Calculated properties

zinc antimonite in P42/mbc, no. 135, missing O atom, site 8h at 0.14 0.4 0 | r²SCAN with HSE06 band edges (remark: further charges may be stable) | E_ZPL (hole capture, initial charge 0): 2.04 eV | reorganization energy for hole capture by the q = 0 defect: 0.66 eV | mean phonon energy E_ph for capture of a hole by the 0 charge state: 43 meV | lower limit on the Huang–Rhys factor for hole capture by a center of charge 0: 15.5 | classical barrier for nonradiative hole capture in charge state 0: 0.71 eV | photoluminescence peak energy for radiative recombination of a valence-band hole with the defect in charge state 0: 1.37 eV
RbLaTiO4 in P4/nmm, no. 129 | HSE | calculated E_g^dir: 4.21 eV | calculated E_g^SOC: 4.05 eV
RbY2InS4 in P-6m2, no. 187 | r²SCAN+rVV10 | closest Y–S contact distance: 2.75 Å | closest In–S contact distance: 3.20 Å | closest Rb–S contact distance: 3.28 Å
K2MgCl4 in I4/mmm | r²SCAN+rVV10 | bulk modulus K: 27 GPa
VNi4Zn3 in P4/mmm, no. 123 | r²SCAN | interband contribution to ε_2 at 0.5 eV: 56 | interband contribution to ε_2 at 0.75 eV: 60 | interband contribution to ε_2 at 1 eV: 41 | interband contribution to ε_2 at 1.25 eV: 31 | interband contribution to ε_2 at 1.5 eV: 28 | interband contribution to ε_2 at 2 eV: 19
Ta11Au2C9 in R3m, no. 160 | r²SCAN | shear modulus μ: 146.1 GPa | modulus of elasticity in tension: 373 GPa
antifluorite Mg2Ge in Fm-3m, Be substituting for Mg, 1 in 32 | GGA-PBEsol | energy of substitution: 1.5 eV
ZrGaSi in Cmcm, no. 63 | r²SCAN | reflection dip wavelength λ_dip: 720 nm | reflectance at the dip: 44 %
La4CoCu in P21/m, no. 11 | r²SCAN | electronic DOS at the Fermi energy: 1.01 per eV per atom
YAuTe2 in R3m, at 300 K | r²SCAN+rVV10 | cubic anharmonic force as a percentage of the harmonic force at classical thermal displacements: 24 | percentage contribution of four-phonon processes to the scattering of heat-carrying phonons: 28 | Wigner coherence term as a percentage of total κ_L: 7
Ti0.8Nd0.2O1.9/gallium nitride insulator-semiconductor interface | dielectric-dependent PBE0 (remark: a learned potential made the glass; 4f levels left out) | calculated forbidden gap width of the dielectric: 4.770 eV
Sr2ScO3Br in P4/nmm, no. 129 | r²SCAN+rVV10 | C11: 156 GPa | C12: 68.7 GPa | C13: 34.5 GPa | C33: 63.9 GPa | C44: 40.8 GPa | C66: 72.8 GPa
glassy HfZrTiOx (Hf:Zr:Ti = 47:31:22) | r²SCAN+rVV10 (remark: a learned potential made the glass) | density: 7.112 g/cc | modulus of elasticity in tension: 138.619 GPa | mean number of nearest neighbours around a cation: 6.355 | bond length (mean): 2.086 Å | ΔE_f: -3.618 eV/atom
Mg2Pd4In3 in P-3m1, no. 164 | r²SCAN | resistivity × MFP, worst axis: 11.4 ×10⁻¹⁶ Ω m²
BaCr2S3 in Cmcm | r²SCAN | C44: 22.4 GPa | C55: 17.6 GPa | C66: 13.6 GPa
AgCd2AlO4 in I-42m, no. 121 | HSE06 with spin–orbit coupling | Seebeck coefficient α at 900 K without doping: -579 μV K⁻¹
Ca2In2Se5 in P-3m1 | r²SCAN+D3(BJ) (remark: without LO-TO splitting) | highest optical phonon frequency at Γ: 291 cm-1
NaZn4Sb3 in P63/mmc, (20-21) surface | r²SCAN+rVV10 (remark: perhaps lowered by a distortion) | surface energy: 0.5 J m⁻²
rock-salt yttrium nitride | HSE | calculated E_g^dir: 1.56 eV; vs expt.: smallest direct gap = 1.45 eV (powder, optical absorption edge)
Ca2NiIr in R3m, no. 160 | r²SCAN+rVV10 | electronic DOS at the Fermi energy: 0.90 per eV per atom
AgPu(SO4)2 in C2/m, no. 12 | r²SCAN+U | energy above the hull (EAH): 13 meV atom⁻¹ | density: 5.25 g/cc
NbMnSi in P4/nmm, no. 129 | r²SCAN | electric field gradient V_zz at Nb: -6.05 ×10²¹ V/m² | asymmetry parameter η of the Nb EFG tensor: 0.00 | magnitude of e²qQ/h at the Nb site: 46.8 MHz | highest nuclear quadrupole resonance frequency of niobium: 7.80 MHz | electric field gradient V_zz at Mn: 2.73 ×10²¹ V/m² | asymmetry parameter η of the Mn EFG tensor: 0.00
Ag4Zn5Ga in P4/mmm | r²SCAN | resistivity × MFP, worst axis: 11.0 ×10⁻¹⁶ Ω m²
Ge4SO7 in R3, no. 146 | GGA-PBEsol (remark: doubtful) | directional harmonic mean hole mass ⟨1/m_h*⟩⁻¹: 1.794 m₀